Formula	Symmetry	Method	Remark	Result	expt.
orthorhombic CdHgSeTe	Pmm2	GGA-PBEsol	-	theoretical density 6.856 g/cc; mean distance to the closest neighbouring atom 2.702 Å; a-axis lattice constant 4.473 Å; lattice constant b 4.475 Å; length of lattice vector c 6.287 Å; average distance from the Cd site to its 4 nearest neighbors 2.728 Å	-
La3Ac2Ni6Si6	I4/mmm	r2SCAN+rVV10	-	ΔE_f -0.70 eV per atom	-
AgBaErS3	C2/m	HSE	4f levels left out	computed min. direct gap 1.81 eV	-
tetragonal TlInTe2	I4/mcm	GGA-PBEsol	-	shear modulus (VRH average) 15.71 GPa; Hill-averaged Young's modulus 39.44 GPa; elastic stiffness coefficient c11 40.46 GPa; elastic stiffness coefficient c12 17.54 GPa; elastic stiffness coefficient c13 16.71 GPa	-
MoO3	P63	HSE	-	computed min. direct gap 4.07 eV; theoretical density 4.86 g/cc	MoO3 (Pnma): density = 4.7 g/cm³ (298 K); MoO3 (orthorhombic alpha-MoO3, Pnma): smallest direct gap = 3.2 eV (nanostructure, diffuse reflectance spectroscopy)
K4Li4Te3S	I4mm	PET-OMAD-S (machine-learned potential)	-	bulk modulus B 19 GPa	-
cubic intermetallic ScNi2Ga	Fm-3m	PET-OMAD-S (machine-learned potential)	-	polycrystalline P-wave velocity 5.197 km/s; transverse wave speed c_T in a polycrystalline solid 2.452 km/s; Debye temperature Θ_D from the average sound velocity 347.3 K	-
hexagonal hafnium tungsten nitride (HfWN2)	P-6m2	SevenNet-0 (machine-learned potential)	-	shear modulus (VRH average) 113.5 GPa; Hill-averaged Young's modulus 315.4 GPa; elastic stiffness coefficient c11 628.4 GPa; elastic stiffness coefficient c12 372.4 GPa; elastic stiffness coefficient c13 352.4 GPa; elastic stiffness coefficient c33 933.4 GPa	-